Simulation summary

[GGA-PBEsol] L12 ScAl3 (space group Pm-3m): lowest optical phonon at the zone centre (negative if imaginary) = 241.0 cm⁻¹, mean linear thermal expansion coefficient at 300 K = 12.49 10⁻⁶/K, mean Grüneisen parameter at 300 K = 1.564, heat capacity at constant pressure at 300 K = 91.12 J/(mol K), entropy at 298.15 K = 93.56 J/(mol K) [measured: linear thermal expansion coefficient 16 10⁻⁶/K (polycrystal, 298 to 1173 K, push-rod dilatometry)]
[a learned potential, harmonic, on a structure that the potential relaxed and DFT didn't] Nb2GeB2 (space group P-6m2), element: Ge: ratio of the lowest phonon gap's upper edge to its lower (1 if there is no gap) by a learned potential = 1.59, zero-point energy by a learned potential = 68.1 meV per atom, vibrational entropy at 298 K by a learned potential = 95.0 J/(mol K), mean frequency of Ge's vibrations by a learned potential = 179 cm⁻¹, root-mean-square displacement of Ge along one axis at 298 K by a learned potential = 0.067 Å